Simulation summary

Q: What does HSE06 hybrid DFT give for Si<sub>2</sub>CO<sub>6</sub> in C2 (+1.5% biaxial strain in the (001) plane, other dimensions held)?
A: The calculated minimum direct band gap is 8.174 eV.

Q: What does TASK give for InTaOBr<sub>4</sub> in C2?
A: The calculated minimum direct band gap is 1.826 eV.

Q: What does DD-r²SCANH give for Zn<sub>2</sub>SiTe<sub>4</sub> in I-42m?
A: The calculated minimum direct band gap is 2.293 eV.

Task: estimate the GLLB-SC result for barium metasilicate in R-3m.
Answer: calculated minimum direct band gap 6.982 eV

Q: What does HSE06 hybrid DFT give for the (110) surface of Ag2PdSnF8 in P-1 (3.7 Å film)?
A: The calculated minimum direct band gap is 3.296 eV.

Q: What does HSE06 hybrid DFT give for InAl<sub>3</sub>As<sub>3</sub>Sb in P3m1?
A: The calculated minimum direct band gap is 1.069 eV.

Q: What does r²SCAN+D3(BJ) give for Ga6Se5S in P3m1 (+2.4% uniaxial strain along [1-100], other dimensions held)?
A: The calculated minimum direct band gap is 1.229 eV.

Q: What does HSE06 hybrid DFT give for Ba<sub>2</sub>Mg<sub>2</sub>SeS<sub>3</sub> in Pmm2 (+1% uniaxial strain along [001])?
A: The calculated minimum direct band gap is 3.056 eV.

Q: What does DFT-LDA give for FrMnBi in P4/nmm?
A: The calculated minimum direct band gap is 0.226 eV.

Q: What does HSE06 hybrid DFT give for magnesium cyanamide in P6<sub>3</sub>/mmc?
A: The calculated minimum direct band gap is 5.410 eV.

Task: estimate the r2SCAN meta-GGA result for Li<sub>2</sub>HgSnS<sub>2</sub>Te<sub>2</sub> in Fmm2.
Answer: calculated minimum direct band gap 0.622 eV

When LiNbO3 (R3c) is measured, the smallest direct gap is 4.3 eV (single crystal, 298 K, direct transition).
Task: estimate the HSE06 hybrid DFT result for ferroelectric LN.
Answer: calculated minimum direct band gap 5.103 eV

In experiments on LaGaO3 (Pnma), the band gap is 4.4 eV.
Q: What does HSEsol give for lanthanum gallate in Imma?
A: The calculated minimum direct band gap is 5.389 eV.

Task: estimate the HSE06 hybrid DFT result for CsRb<sub>3</sub>P<sub>2</sub>Br<sub>10</sub> in Pmm2 (at 0.5 GPa).
Answer: calculated minimum direct band gap 3.371 eV and orientationally averaged effective hole mass (harmonic average) 1.706 m0

Task: estimate the DSH+SOC result for Hg7O3Cl2 in Pbcm (+2% biaxial strain in the (001) plane).
Answer: calculated minimum direct band gap 2.136 eV

Task: estimate the HSE06 hybrid DFT result for the (001) surface of CdHfF<sub>6</sub> in Fm-3m (4.2 Å film).
Answer: calculated minimum direct band gap 6.352 eV

Q: What does DD-r²SCANH+SOC give for KAl<sub>2</sub>F<sub>7</sub> in Cmmm?
A: The calculated minimum direct band gap is 12.93 eV.

Q: What does DFT-LDA give for CdZn<sub>2</sub>S<sub>3</sub> in Cc (at 2 GPa)?
A: The calculated minimum direct band gap is 1.924 eV.

Q: What does HSE06 hybrid DFT give for HfV<sub>3</sub>O<sub>6</sub> in R-3?
A: The calculated minimum direct band gap is 2.308 eV.